Experimentally, Ti (P6/mmm) has a bulk modulus of 107 GPa (equation of state from high pressure-temperature diffraction). Within PBEsol, titanium in #191 is found to have a bulk modulus K of 120 GPa.